Formula; Space group; System; Theory; Remark; Result; observed
rubidium potassium indium bromide (Rb2KInBr6); P21/c; -; r2SCAN+rVV10; -; formation energy per atom -1.6 eV per atom; -
CaCoNiB2; I-4m2; -; DFT (r2SCAN); -; "wavelength at the reflectance minimum 410 nm; R_min at the reflectivity dip 33 %"; -
potassium protactinium neptunium selenide (K2PaNp2Se6); C2/m; -; hybrid DFT (HSE06); -; theoretical direct band gap 2.12 eV; -
ZnSeO3; Pbca; -; MS2; -; theoretical direct band gap 4.45 eV; -
BaCu2GeSe4; P3121; Al_{Ge} center, defect formation energy minimized over growth conditions; r2SCAN+rVV10 with HSE06 band edges; -; formation energy (EF = Eg/2) -0.07 eV; -
Eu2PBr; R-3m; -; r2SCAN+rVV10; -; "shear modulus of elasticity 26.9 GPa; elastic modulus (E) 65.3 GPa; Poisson coefficient 0.21; density 6.08 g/cc; bulk modulus of elasticity 37.7 GPa; AU 0.79"; -
wurtzite GaP; P63mc; -; SevenNet-0 (machine-learned potential); -; volume 21 Å³ per atom; GaP (F-43m): volume = 20.24 Å³/atom (diffraction)
Si0.38Hf0.34Al0.28O1.86 glass; -; -; DFT (r2SCAN); a learned potential made the glass; low-frequency dielectric constant 8.924; -